Simulation summary

SrCu₂Se₂ (space group I4/mmm) by PET-OMAD-S (machine-learned potential) -> lowest optical phonon at the zone centre (negative if imaginary) 80.69 cm⁻¹, mean linear thermal expansion coefficient at 300 K 28.42 10⁻⁶/K, thermal expansion coefficient across the c axis at 300 K 23.35 10⁻⁶/K, thermal expansion coefficient along the c axis at 300 K 38.56 10⁻⁶/K, mean Grüneisen parameter at 300 K 2.606, heat capacity at constant pressure at 300 K 129.30 J/(mol K)
WZ indium monophosphide (InP) by r²SCAN, harmonic, at constant volume -> harmonic heat capacity at 298 K by r2SCAN 45.0 J/(mol K); vs expt.: InP (cubic, F-43m): heat capacity 45.44 J/(mol K)
TaAu₂ (space group P6/mmm), element: Au by PBEsol, harmonic, at constant volume -> harmonic heat capacity at 298 K by PBEsol 72.6 J/(mol K)
NaCl-type strontium monotelluride (SrTe) by DFT (PBEsol) -> mean linear thermal expansion coefficient at 300 K 15.29 10⁻⁶/K, mean Grüneisen parameter at 300 K 1.458, heat capacity at constant pressure at 300 K 49.92 J/(mol K), entropy at 298.15 K 91.74 J/(mol K)
rock-salt titanium(IV) carbide (TiC) by DFT (PBEsol) -> mean linear thermal expansion coefficient at 300 K 5.567 10⁻⁶/K, mean Grüneisen parameter at 300 K 1.566, heat capacity at constant pressure at 300 K 34.16 J/(mol K), entropy at 298.15 K 23.82 J/(mol K); vs expt.: linear thermal expansion coefficient 7.4 10⁻⁶/K (B1 (NaCl), MC_x), heat capacity 33.8 J/(mol K) (NaCl type), standard entropy 24.2 J/(mol K) (298 K)
AlN (space group F-43m) by DFT (PBEsol) -> mean linear thermal expansion coefficient at 300 K 3.071 10⁻⁶/K, mean Grüneisen parameter at 300 K 0.771, heat capacity at constant pressure at 300 K 30.58 J/(mol K), entropy at 298.15 K 20.68 J/(mol K); vs expt.: AlN (P63mc): standard entropy 20.2 J/(mol K) (single crystal, 298 K); AlN (hexagonal, P63mc): linear thermal expansion coefficient 4 10⁻⁶/K (single crystal, whisker); AlN (wurtzite, P63mc): heat capacity 30.1 J/(mol K) (298 K)
B11 TiAg (space group P4/nmm) by DFT (PBEsol) -> lowest optical phonon at the zone centre (negative if imaginary) 97.55 cm⁻¹, mean linear thermal expansion coefficient at 300 K 11.30 10⁻⁶/K, mean Grüneisen parameter at 300 K 1.742, heat capacity at constant pressure at 300 K 48.44 J/(mol K), entropy at 298.15 K 67.82 J/(mol K)
Cd₄Te₃S (space group P4̄3m) by DFT (PBEsol) -> mean linear thermal expansion coefficient at 300 K 5.011 10⁻⁶/K, mean Grüneisen parameter at 300 K 0.543, heat capacity at constant pressure at 300 K 193.28 J/(mol K), entropy at 298.15 K 359.20 J/(mol K)
L10 TiGa (space group P4/mmm) by r²SCAN, harmonic, at constant volume -> harmonic heat capacity at 298 K by r2SCAN 46.0 J/(mol K)
CaZn₅ (space group P6/mmm) by DFT (PBEsol) -> entropy at 298.15 K 226.26 J/(mol K)
ErAuPb (space group F4̄3m) by PBEsol, harmonic, at constant volume -> harmonic heat capacity at 298 K by PBEsol 73.5 J/(mol K)
Co₄GeSi₃ (space group R3) by DFT (PBEsol) -> lowest optical phonon at the zone centre (negative if imaginary) 185.7 cm⁻¹, mean linear thermal expansion coefficient at 300 K 9.006 10⁻⁶/K, mean Grüneisen parameter at 300 K 1.859, heat capacity at constant pressure at 300 K 175.52 J/(mol K), entropy at 298.15 K 175.68 J/(mol K)
minrecordite (CaZnC₂O₆) by PET-OMAD-S (machine-learned potential) -> mean linear thermal expansion coefficient at 300 K 6.939 10⁻⁶/K, mean Grüneisen parameter at 300 K 0.765, heat capacity at constant pressure at 300 K 161.3 J/(mol K), entropy at 298.15 K 177.6 J/(mol K)
caesium iodide (CsI) (space group Fm3̄m) by DFT-LDA -> mean linear thermal expansion coefficient at 300 K 29.97 10⁻⁶/K, mean Grüneisen parameter at 300 K 1.517, heat capacity at constant pressure at 300 K 51.60 J/(mol K), entropy at 298.15 K 121.12 J/(mol K); vs expt.: CsI (B2, Pm-3m): standard entropy 123.1 J/(mol K) (298.15 K); CsI (CsCl type, Pm-3m): linear thermal expansion coefficient 48 10⁻⁶/K (single crystal), Grüneisen parameter 2.01 (270 K, thermal expansion); CsI (Pm-3m): heat capacity 52.8 J/(mol K) (298.15 K, evaluated compilation)
InAl₂P₂N (space group I4̄m2) by DFT (PBEsol) -> lowest optical phonon at the zone centre (negative if imaginary) 79.65 cm⁻¹, mean linear thermal expansion coefficient at 300 K 4.374 10⁻⁶/K, mean Grüneisen parameter at 300 K 0.641, heat capacity at constant pressure at 300 K 123.72 J/(mol K), entropy at 298.15 K 135.30 J/(mol K)
CaLu₂O₄ (space group Fd3̄m), temperature: 300 by self-consistent phonons (a learned potential corrected by PBEsol, on DFT's structure as the potential relaxed it when warm) -> vibrational entropy at 300 K by SCPH in a potential corrected to PBEsol 154.0 J/(mol K), temperature from which it is stable by SCPH in a potential corrected to PBEsol 0.0 K
Ti₃NbCN₃ (space group R3m) by PBEsol, quasi-harmonic to first order, at constant pressure -> heat capacity at constant pressure at 300 K by PBEsol 152.0 J/(mol K)
Li₅Mg₃ (space group Cmmm) by PET-OMAD-S (machine-learned potential) -> mean linear thermal expansion coefficient at 300 K 33.61 10⁻⁶/K, mean Grüneisen parameter at 300 K 1.166, heat capacity at constant pressure at 300 K 187.04 J/(mol K), entropy at 298.15 K 220.16 J/(mol K)
BaMg₂P₂ (space group P3̄m1) by DFT (PBEsol) -> lowest optical phonon at the zone centre (negative if imaginary) 106.6 cm⁻¹, mean linear thermal expansion coefficient at 300 K 11.70 10⁻⁶/K, thermal expansion coefficient across the c axis at 300 K 10.66 10⁻⁶/K, thermal expansion coefficient along the c axis at 300 K 13.79 10⁻⁶/K, mean Grüneisen parameter at 300 K 1.247, heat capacity at constant pressure at 300 K 115.50 J/(mol K)
LiPtAl₂ (space group Fm3̄m) by DFT (PBEsol) -> lowest optical phonon at the zone centre (negative if imaginary) 196.5 cm⁻¹, mean linear thermal expansion coefficient at 300 K 11.55 10⁻⁶/K, mean Grüneisen parameter at 300 K 1.781, heat capacity at constant pressure at 300 K 88.28 J/(mol K), entropy at 298.15 K 100.28 J/(mol K)
cupric selenide (CuSe) (space group F4̄3m) by PBEsol, quasi-harmonic to first order, at constant pressure, with the electrons' part, if any -> heat capacity at constant pressure at 300 K by PBEsol 48.6 J/(mol K); vs expt.: CuSe (α, P63/mmc): heat capacity 50.3 J/(mol K) (298.15 K, adiabatic shield calorimetry)
Li₃AuN₄ (space group P3̄m1) by r²SCAN, harmonic -> ratio of the lowest phonon gap's upper edge to its lower (1 if there is no gap) by r2SCAN 3.61, zero-point energy by r2SCAN 76.8 meV per atom, vibrational entropy at 298 K by r2SCAN 166.4 J/(mol K), harmonic heat capacity at 298 K by r2SCAN 152.8 J/(mol K)
gallium(III) antimonide (GaSb) by PET-OMAD-S (machine-learned potential) -> mean linear thermal expansion coefficient at 300 K 6.750 10⁻⁶/K, mean Grüneisen parameter at 300 K 0.698, heat capacity at constant pressure at 300 K 47.88 J/(mol K), entropy at 298.15 K 78.62 J/(mol K); vs expt.: linear thermal expansion coefficient 6.9 10⁻⁶/K (zincblende, 300 K), Grüneisen parameter 0.75 (high-temperature value, thermal expansion), heat capacity 48.5 J/(mol K) (298.15 K, evaluated compilation), standard entropy 18 cal/(mol K) (zincblende, 298 K)
CaSn (space group Cmcm) by PET-OMAD-S (machine-learned potential) -> lowest optical phonon at the zone centre (negative if imaginary) 57.86 cm⁻¹, mean linear thermal expansion coefficient at 300 K 18.27 10⁻⁶/K, mean Grüneisen parameter at 300 K 1.537, heat capacity at constant pressure at 300 K 49.54 J/(mol K), entropy at 298.15 K 82.00 J/(mol K); vs expt.: standard entropy 70.7 J/(mol K) (298 K)